Simulation summary

[vdW-DF-C09] AlSCl (P3m1), sheet, 3 layers: cleaving energy = 0.48 J/m2
[PBEsol] Al₃W₂V (P4/mmm): wavenumber of the lowest-lying optical phonon at the Brillouin zone centre (negative if imaginary) = 107.8 cm⁻¹
[r²SCAN] TiFe₂Rh(110) (F-43m), d_slab = 6.2 Å (remark: doubtful: it includes the strain energy of another functional's geometry): surface energy per unit area = 2.27 J/m2
[r²SCAN] Ni₁₄GeAs (P4/mmm): magnetic moment = 0.48 Bohr magnetons per atom
[r2SCAN+D3(BJ)] ZrTeSeCl₂ (Cm): maximum zone-centre vibrational frequency of the computational cell = 289.4 cm⁻¹, ΔE_mix vs. C2/m ZrSe₂Cl₂ and C2/m ZrTe₂Cl₂ = -3.309 meV atom⁻¹
[r²SCAN] ScAsS₃ (R3c): wavenumber of the lowest-lying optical phonon at the Brillouin zone centre (negative if imaginary) = 68.75 cm⁻¹, average high-frequency dielectric constant = 6.775, mean long-wavelength refractive index = 2.603
[r2SCAN+rVV10] CaY₂Te₂Se₂ (P2/m), T = 300 K: intragrain lattice thermal conductivity along a for a grain size of 100 nm = 3.1 W/m·K, κL along b in a single 100 nm grain = 3.8 W/m·K, c-axis lattice thermal conductivity of a single 100 nm grain = 2.1 W/m·K
[revTPSS] TaMoN (P4/nmm): mean atomic volume = 12.2 Å³/atom [measured: volume = 12.34 Å³/atom (diffraction)]
[r²SCAN] SrAu₁₂ (I4/mmm): real part of the dielectric function at 633 nm = -10, ε2 at 633 nm = 9.1
[r2SCAN+SOC] In₂Ga₃As₃S₃ (Pmm2), holes: thermoelectric power (TEP) at 900 K with doping of 1e+18 per cubic centimetre = 701 uV/K, thermoelectric power (TEP) at 900 K with doping of 1e+19 per cubic centimetre = 505 uV/K, thermoelectric power (TEP) at 900 K with doping of 1e+20 per cubic centimetre = 308 uV/K, thermoelectric power (TEP) at 900 K with doping of 1e+21 per cubic centimetre = 118 uV/K
[HSE06] amorphous Si₃₆.₃₆N₁₈.₁₈O₄₅.₄₅ (at.%), F dopant on an O site, mean value for the sites sampled (remark: this method failed its lab check in oxides; a learned potential made the glass; HSE06 spreads holes too much in silica; only 2 of 6 sites gave a value): effective correlation energy U_eff at q = 0 = 0.10 eV
[r²SCAN] LaRuRhSi₂ (I-4m2), Mössbauer hyperfine parameters of 99Ru: Ru IS vs. Ru metal = -0.31 mm/s, eQV_zz(Ru) = 0.01 mm/s, Ru-site Vzz = 0.148 ×10²¹ V/m², (Vxx − Vyy)/Vzz at the Ru site = 0.00